Simulation summary

## rhombohedral lithium cyanamide (R-3m)
MS0 results
V/N: 10 Å^3/atom
observed: Li2CN2 (I4/mmm): volume 11.78 Å³/atom (diffraction)

## rhombohedral MnAl2TiO6 (R3), -1% biaxial strain in the (0001) plane
HSE06 hybrid DFT results
remark: not the ground state
calculated bandgap energy: 3.4 eV